Calculated properties

Sc4C2As in Cmcm was studied in DFT-r2SCAN, where its number of interstitial electrons per formula unit equals 0.09. Within DFT-HSE06, Ag2ZnSiS4 in I-42m is found to have a calculated electronic band gap of 2.38 eV. When Ag2ZnSiS4 (monoclinic, Pc) is measured, the band gap is 3.28 eV (direct). Within DFT-r2SCAN, (H3O)Zr2(PO4)3 in C2 is found to have a number of 2p electrons per oxygen atom in filled states of 5.0 and a centre of gravity of the occupied O 2p states with respect to the top of the valence band of -2.88 eV. Within DFT-r2SCAN, Cd2NiCo in P4/mmm (remark: without LO-TO splitting) is found to have a top zone-centre optical mode of 228 1/cm. Cs2NaPbBr5 in Cmc21 was studied in r2SCAN+rVV10, where its average Cs Bader charge equals 0.83 e, its average Na Bader charge equals 0.87 e, its average Pb Bader charge equals 1.20 e and its average Br Bader charge equals -0.75 e. Within r2SCAN+rVV10, NaCdBi in P63mc is found to have a density of 6.94 g/cm3, an energy above the lowest-energy combination of other phases of -75 meV per atom, a cohesive energy E_c of 2.00 eV atom⁻¹ and a DOS at the Fermi level of 0.01 per eV per atom. Within DFT-r2SCAN, Mg2Rh3Sn2 in R-3m is found to have a dip position in the reflection spectrum of 390 nm and a reflectance at the dip of 34 %. Tl6TeO12 in R-3 was studied in r2SCAN+rVV10, where its average volume per atom equals 13.5 Å3/atom. When it is measured, the volume is 13.32 Å³/atom (diffraction). Within DFT-r2SCAN, Heusler SnPd2Mn is found to have a C12 of 135.1 GPa, a C44 of 70.56 GPa, a largest atomic spin magnetic moment of 4.177 μ_B and a ν_H of 0.390. In the lab, SnPd2Mn (Fm-3m) shows an ordered moment of 4.23 μB (for Mn, magnetic and neutron diffraction study). Within r2SCAN + SOC, AgCaSeF in P4/nmm is found to have a Seebeck coefficient along a at zero doping and T = 900 K of -329 uV/K and an intrinsic S_cc(900 K) of -895 uV/K. PbGe3C2 in P3m1 was studied in MS0 (remark: doubtful), where its electronic density of states near the Fermi level (within about 0.2 eV) equals 0.104 states/eV per atom. Sn2Hg3Se2Te3 in R3m was studied in MACE-MPA-0 (machine-learned potential), where its enthalpy of formation equals -0.18 eV atom⁻¹.